DFT results

Within DFT (r2SCAN), HfTi2Zn2Al2 in Cm (50% unlike-species pairs, Cm ordering) is found to have a volume of 16.3 Å³ per atom.
GdPt in Pnma was studied in DFT (PBE), where its volume equals 23.0 Å³ per atom. In the lab, it shows a volume of 22.25 Å³/atom (diffraction).
Within r2SCAN+rVV10, ordered RbI0.8Br0.2 in Immm is found to have a volume of 46.9 Å³ per atom.
ScNiPd3In in R3m was studied in DFT (PBEsol), where its volume equals 15.9 Å³ per atom.
Within r2SCAN+rVV10, C10H8I2N2Pd in C2/c is found to have a volume of 12.6 Å³ per atom. Measurements on it find a volume of 13.17 Å³/atom (293 K, diffraction).
C13H12ClN3O4 in C2/c was studied in r2SCAN+rVV10, where its volume equals 9.5 Å³ per atom.
Within DFT (r2SCAN), Ga5N3As2 in R3m is found to have a volume of 15.5 Å³ per atom.
Mg16ZrAl12 in R3m was studied in DFT (r2SCAN), where its volume equals 19.5 Å³ per atom.
Within HISS, Ni2AgAl in Fmmm is found to have a volume of 12.7 Å³ per atom.
Within r2SCAN+D3(BJ), AsS in P63mc is found to have a volume of 24.1 Å³ per atom. As measured, AsS (P21/c) has a volume of 24.99 Å³/atom (293 K, diffraction).
La8Co3Ir in Cm was studied in DFT (r2SCAN), where its volume equals 33.6 Å³ per atom.
Mn3(SeO3)4 in P-1 was studied in r2SCAN+U+rVV10, where its volume equals 13.9 Å³ per atom.
ZnTiO3 in R32 was studied in MACE-MPA-0 (machine-learned potential), where its volume equals 10.8 Å³ per atom.
FeCoNi3 in Cm was studied in DFT (PBEsol), where its volume equals 10.6 Å³ per atom.
Within hybrid DFT (HSE06), ScInGaAl3P6 in P3 is found to have a volume of 22.2 Å³ per atom.
Within DFT (r2SCAN), Sc2HfZn3 in P4/mmm is found to have a volume of 18.2 Å³ per atom.